Computed values

* Ti5Si2Sb (I4/mcm): r²SCAN ε″ (interband, 3 eV) 12, ε″ (interband, 5 eV) 9.6
* WNiSrBaO6 (F-43m): r2SCAN+U modulus of elasticity in shear 81 GPa, Young's modulus of elasticity 205 GPa
* kermesite (Sb2OS2) (P-1), holes: HSE06 + SOC peak relaxation-time-normalized power factor at 300 K 6.1 ×10¹⁰ W/(m K² s), peak relaxation-time-normalized power factor at 600 K 11 ×10¹⁰ W/(m K² s), peak relaxation-time-normalized power factor at 900 K 14 ×10¹⁰ W/(m K² s)
* C9H16N2O6 (Cc): r2SCAN+rVV10 occupation n_2p per N atom 3.8, VBM-referenced center of mass of the occupied N 2p partial DOS -5.61 eV
* Pb2Ge3C (Cm), in the Sn2Ge3C lattice: PBEsol electronic density of states near the Fermi level (within about 0.2 eV) 0.114 states/eV per atom
* gallium(III) nitride (I432): r²SCAN E_f -0.28 eV per atom; vs measured: GaN (P63mc): formation enthalpy = -160 kJ/mol (298 K, thermochemical tables)
* K2Zn(H2P2O7)2·2H2O (P-1), nitrogen-for-oxygen substitution, on the 2i (0.24, 0.49, 0.83) site: r2SCAN with HSE06 band edges (1−/0) thermodynamic transition level above the valence band edge 2.61 eV, (1−/0) thermodynamic transition level below the conduction band edge 4.53 eV
* Pt2W (Immm), zirconium-for-tungsten substitution, 1 of 9 replaced: mBEEF electronic density of states near the Fermi level (within about 0.4 eV) 0.487 states/eV per atom
* Ca2AgSbO6 (P21/m): r²SCAN theoretical E_g^dir 0.95 eV, theoretical E_gap with SO coupling 0.90 eV
* Ti2Ta3 (I4/mmm): LDA+SOC electronic density of states near the Fermi level (within about 0.2 eV) 1.873 states/eV per atom
* CrCoKSe3 (P2_1/m): r²SCAN theoretical E_g^dir 0.74 eV
* BaCu2SiSeS3 (P1): r²SCAN first-neighbor distance r(Si–S) 2.13 angstrom, first-neighbor distance r(Cu–S) 2.22 angstrom, first-neighbor distance r(Si–Se) 2.28 angstrom, first-neighbor distance r(Ba–S) 3.22 angstrom
* ThK2F7 (C2/c): r²SCAN main component V_zz of the EFG tensor at K 1.78 ×10²¹ V/m², asymmetry parameter of the electric field gradient at K 0.40, absolute value of the nuclear quadrupole coupling constant of potassium 2.60 MHz, highest zero-field quadrupole resonance frequency of the K nuclei 1.33 MHz, main component V_zz of the EFG tensor at Th 37.9 ×10²¹ V/m², asymmetry parameter of the electric field gradient at Th 0.90
* Hf4ZnSnC2 (P-6m2): r²SCAN ε″ (interband, 3 eV) 10, ε″ (interband, 5 eV) 8.9
* Zn5Ta (P-62m): HSE06 electronic density of states near the Fermi level (within about 0.2 eV) 0.474 states/eV per atom
* Mn3NiMgO8 (R-3m), T = 300 K: r2SCAN+U 50% quantile of the κ_L-weighted phonon frequency distribution for a 100 nm grain size 120 cm⁻¹, 90% quantile of the κ_L-weighted phonon frequency distribution for a 100 nm grain size 343 cm⁻¹
* Sc3Mg2Pd2 (C2/m): r²SCAN 400–700 nm absorption cross section per volume of a sphere in water in the small-particle limit 24 μm²/μm³, 700–1350 nm absorption cross section per volume of a sphere in water in the small-particle limit 6.0 μm²/μm³
* CrSbP2O8 (P2_1/m): r2SCAN+U and HSE06 centre of the most intense infrared absorption band 1132 cm⁻¹, absolute infrared intensity of the most intense band 2536 km/mol, total IR intensity 11292 km/mol, wavenumber of the highest-lying longitudinal polar phonon 1315 cm⁻¹
* NiCo2Fe8 (C2/m): r²SCAN Drude plasma frequency 6.15 eV, rms Fermi velocity ⟨v_F²⟩^(1/2) 5.87 ×10⁵ m/s, product of electrical resistivity ρ and carrier mean free path λ 10.3 ×10⁻¹⁶ Ω m², minimum plasma energy ħω_p 6.05 eV, highest plasma frequency ω_p in any direction 6.29 eV, ρλ product along the best axis 9.35 ×10⁻¹⁶ Ω m²
* BiGa2CoLa (P4/mmm): HSEsol second-order elastic constant C33 139.5 GPa, second-order elastic constant C44 24.38 GPa, Poisson's ratio (Hill) 0.330, longitudinal sound velocity v_l (polycrystalline) 3.822 km s⁻¹, isotropic aggregate V_S 1.926 km s⁻¹, Debye temperature Θ_D from the average sound velocity 230.2 K
* VFe3 (Pm-3m): SCAN (remark: doubtful) total magnetic moment per atom 1.19 Bohr magnetons per atom
* magnesium dodecaboride (Fm-3m): r²SCAN mean Bader atomic volume of magnesium 5.4 Å3, mean Bader atomic volume of boron 8.1 Å3
* Pt2La5O12 (C2/m): r²SCAN Drude plasma frequency 0.72 eV, rms Fermi velocity ⟨v_F²⟩^(1/2) 0.97 ×10⁵ m/s, product of electrical resistivity ρ and carrier mean free path λ 97.9 ×10⁻¹⁶ Ω m², minimum plasma energy ħω_p 0.24 eV, highest plasma frequency ω_p in any direction 1.10 eV, ρλ product along the best axis 43.4 ×10⁻¹⁶ Ω m²
* PdBi4O7 (C2/m): r²SCAN E_above_hull 100 meV per atom, cohesive energy (E_coh) 3.84 eV per atom, mass density 9.89 g cm⁻³, formation energy with SOC -0.917 eV per atom